According to r²SCAN+rVV10 with HSE06 band edges, F on S's site in 2H-WS2 (P63/mmc) (in the growth that favours it most) has a defect formation energy at the valence band maximum (q = +1) of 1.08 eV, a defect formation energy at the valence band maximum (q = 0) of 1.84 eV and a defect formation energy at the valence band maximum (q = -1) of 3.16 eV.
According to DFT-r2SCAN, YHfCoAs2 (#186) has a Co–As nearest-neighbor distance of 2.42 Å, a Hf–Co nearest-neighbor distance of 2.57 Å and an Y–As nearest-neighbor distance of 2.90 Å.
At the DFT-r2SCAN level, Mg3Ir2In3 (#189) shows an electric field gradient (EFG) Vzz at magnesium nuclei of 2.49 ×10²¹ V/m², a Mg-site field-gradient asymmetry parameter of 0.65, a magnitude of e²qQ/h at the Mg site of 12.0 MHz, a maximum magnesium nuclear quadrupole resonance (NQR) frequency of 3.36 MHz, an electric field gradient (EFG) Vzz at indium nuclei of 11.3 ×10²¹ V/m² and an In-site field-gradient asymmetry parameter of 0.93.
According to SevenNet-0+D3(BJ) (machine-learned potential), WMoAsPBr2 (#156) (superlattice period 1 + 1) (remark: doubtful: it relaxed to a cell whose proportions differ from the given one's by over 8%) has an isotropic shear modulus μ (Hill approximation) of 13.43 GPa, a Hill-averaged Young's modulus of 37.04 GPa, a single-crystal elastic constant C11 of 124.3 GPa, a single-crystal elastic constant C12 of 80.92 GPa, a single-crystal elastic constant C13 of 15.28 GPa and a single-crystal elastic constant C33 of 56.36 GPa.
According to r²SCAN+rVV10, LiCdSBr (#156) has an electron DOS mass mde of 0.24 m₀, an effective conduction band density of states (300 K) of 2.9e+18 cm^-3, an E_CB2 − E_CB1 of 2.76 eV, a hole effective mass mh* of 0.90 m₀, a hole density-of-states effective mass of 2.4 m₀ and an effective DOS Nv (T = 300 K) of 9.3e+19 cm^-3.
According to r²SCAN+rVV10, rhombohedral Bi (01-12)/orthorhombic PtSi (101) has a work of separation of 1.46 J m⁻², a minimum interfacial distance of 2.76 Å and a contact potential difference of -1.06 eV.
According to r²SCAN with HSE06 band edges, manganese at the tantalum position (Mn_Ta) in titanite-type CaAlTaO5 (under the most favorable growth conditions for the defect) has a defect formation energy at the valence band maximum (q = 0) of 2.06 eV, a defect formation energy at the valence band maximum (q = -1) of 3.18 eV, a defect formation energy at the valence band maximum (q = -2) of 7.03 eV and a defect formation energy at the valence band maximum (q = -3) of 11.65 eV.
At the DFT-r2SCAN level, the (100) surface of ScNbO4 (I41md) shows a surface energy per unit area of 0.74 J m⁻².
At the DFT-r2SCAN level, the CsCl-type ScRh(100) surface (terminated by half a layer of Rh, with Sc beneath) shows an outward relaxation of surface Rh atoms relative to the slab center of -0.34 Å.
According to DFT-r2SCAN, Mg3Ru2PtSn3 (#189) has a magnitude of e²qQ/h at the Ru site of 68.1 MHz, a maximum ruthenium nuclear quadrupole resonance (NQR) frequency of 20.4 MHz, an electric field gradient (EFG) Vzz at tin nuclei of 10.5 ×10²¹ V/m² and a Sn-site field-gradient asymmetry parameter of 0.42.
According to r²SCAN+rVV10, hexagonal Ti (10-11)/orthorhombic Ba3P4 (110) (remark: this method failed a lab check: work of separation) has a work of separation of 2.58 J m⁻².
According to r²SCAN with spin–orbit coupling, hole transport in GeAs2Te4 (#166) (remark: The undoped crystal's own electrons and holes change the coefficient by 10 μV/K or more up to 10¹⁸ per cm³ at 300 K, up to 10¹⁹ at 600 K and up to 10²⁰ at 900 K, and the second set's often at heavier doping and lower temperature too. Those values, of which some even have their sign reversed, hang on the gap, and on giving electrons and holes the same relaxation time. r2SCAN usually makes a gap too narrow. HSE06 gives these bands a gap of 0.31 eV) has a Seebeck coefficient S at T = 900 K and doping concentration 1e+20 cm⁻³ of 154 μV/K and a Seebeck coefficient S at T = 900 K and doping concentration 1e+21 cm⁻³ of 106 μV/K.
At the DFT-r2SCAN level, BaCuZn4 (#12) shows a D(EF) of 0.44 per eV per atom.
According to DFT-r2SCAN, Er3Cu4Si4 (#71) has a 11 component of the elastic stiffness tensor in Voigt notation of 233 GPa, a 12 component of the elastic stiffness tensor in Voigt notation of 76.4 GPa, a 13 component of the elastic stiffness tensor in Voigt notation of 57.8 GPa, a 22 component of the elastic stiffness tensor in Voigt notation of 216 GPa, a 23 component of the elastic stiffness tensor in Voigt notation of 56.9 GPa and a 33 component of the elastic stiffness tensor in Voigt notation of 243 GPa.
At the DFT-r2SCAN level, 3C-AlN (at 300 kelvin) shows a median free path of the heat carriers of 170 nm, a median phonon group velocity (heat-carrying modes) of 6.4 km/s and a median relaxation time of heat-carrying phonons of 24 ps.
At the BEEF-vdW level, Li2WO4-I shows a volume per atom of 14.3 Å^3/atom. Experiment gives Li2WO4 (R-3) a volume of 13.61 Å³/atom (diffraction).